According to an estimate of Ce³⁺'s light (PBEsol ΔSCF and a learned potential's force constants, scaled to measurement), NaLaP2S6 [P-31c] has an estimated energy of Ce³⁺'s 5d-4f emission of 2.43 eV. According to an estimate of Ce³⁺'s light (PBEsol ΔSCF and a learned potential's force constants, scaled to measurement), Ca2ZrO4 [Pbam] has an estimated energy of Ce³⁺'s 5d-4f emission of 2.51 eV. At the an estimate of Ce³⁺'s light (r2SCAN+U ΔSCF and a learned potential's force constants, scaled to measurement) level, Ca2Si5N8 [Cc] shows an estimated energy of Ce³⁺'s 5d-4f emission of 2.60 eV. According to an estimate of Ce³⁺'s light (r2SCAN+U ΔSCF and a learned potential's force constants, scaled to measurement), NaYP2O7 [P21/m] (remark: in a strongly distorted host) has an estimated energy of Ce³⁺'s 5d-4f emission of 3.83 eV.